Table 5. Electron affinity of some elements
Element	EA (kJ/mol)
hafnium	17
aluminum	42
lithium	60
lutetium	23
zirconium	42
mercury	unbound